Computed values

crystal & symmetry & case & functional & computed smallest direct gap [eV] & observed \\
\hline
LiNSr & P4$_{2}$/mmc, #131 & - & HSE06 & 1.708 & - \\
zinc-blende ZnO & - & at a pressure of 6 GPa & GW (G0W0 from PBE) & 1.926 & ZnO (zinc blende, F-43m) at ambient pressure: band gap = 3.27 eV \\
AsGa$_{3}$N$_{4}$ & P3m1, #156 & - & GW (G0W0 from PBE) & 0.980 & - \\
wurtzite aluminium nitride & P6$_{3}$mc, #186 & - & LDA (VWN) & 4.193 & band gap = 6.2 eV (2H, 300 K) \\
wurtzite boron monophosphide & - & under biaxial strain of +2% in the (0001) plane, other dimensions fixed & PBE & 2.618 & BP (F-43m): smallest direct gap = 4.25 eV (film, photo- and electroreflectance) \\
wurtzite AlAs & P63mc & - & GW (G0W0 from LDA) & 2.235 & AlAs (zinc blende, F-43m): smallest direct gap = 3.03 eV (300 K) \\
CaF$_{4}$K$_{2}$ & I4/mmm, #139 & - & HSE06@PBE & 8.212 & - \\
famatinite-type AlAs$_{4}$Ga$_{3}$ & - & - & LDA & 0.819 & Ga0.75Al0.25As (alloy, F-43m): band gap = 1.81 eV (film, 300 K, direct, reflectivity) \\